First-principles data

| compound | symmetry | case | method | atomic volume [Å³ per atom] | measured |
|---|---|---|---|---|---|
| KTl3In2Br6 | #12 | - | r²SCAN+rVV10 | 35.5 | - |
| Lu2PdAg | #123 | - | BEEF-vdW | 22.0 | - |
| YFe2C2 | #139 | - | r2SCAN meta-GGA | 11.2 | - |
| CaReO3 | #12 | no spin | r2SCAN meta-GGA | 13.8 | - |
| Zr3Ti3Sn2Si | #189 | - | HSE06 hybrid DFT | 19.7 | - |
| FePt3Zn2 | #123 | - | HSE12s | 14.4 | - |
| ScCu4P2 | #166 | - | r2SCAN meta-GGA | 13.4 | - |
| 2H-VTe2 | #194 | - | r²SCAN+rVV10 | 25.7 | VTe2 (C2/m): volume = 24.47 Å³/atom (diffraction) |
| FeCoNi4 | #47 | - | r2SCAN meta-GGA | 10.7 | - |
| In5AlGa2PAs7 | #6 | - | PET-MAD-S 1.6 (machine-learned potential) | 25.9 | - |
| Sr3Ca12Al | P4/mmm | - | r2SCAN meta-GGA | 42.4 | - |
| BaFeAm2S5 | #140 | - | r2SCAN meta-GGA | 22.9 | - |
| HfTaAl | #194 | - | r2SCAN meta-GGA | 18.2 | - |
| Pd2AuSn2 | #156 | at 3 GPa | DFT (PBEsol) | 18.7 | - |
| LaCoAl | #57 | - | r2SCAN meta-GGA | 19.8 | - |
| Cs3Ag3Ta2S8 | C2 | - | r²SCAN+rVV10 | 29.5 | - |
| HgPd4F12 | I4/mmm | - | r2SCAN meta-GGA | 15.2 | - |
| HfSn2O6 | #162 | - | r2SCAN meta-GGA | 12.1 | - |
| Fe5PdNi6 | #65 | -3% uniaxial strain along [100] | EAM (force field) | 11.6 | - |
| CaCdNH | #186 | - | DFT (PBEsol) | 14.6 | - |
| ScY2LuO6 | #156 | - | HSE06 hybrid DFT | 12.7 | - |
| CdI2-type HfS2 | - | - | HSE06+D3 | 22.7 | - |
| C15H18N4O3 | P21 | - | r²SCAN+rVV10 | 8.7 | - |
| GaAl3AsSb3 | #38 | at 2 GPa | PBEsol+D3(BJ) | 25.9 | - |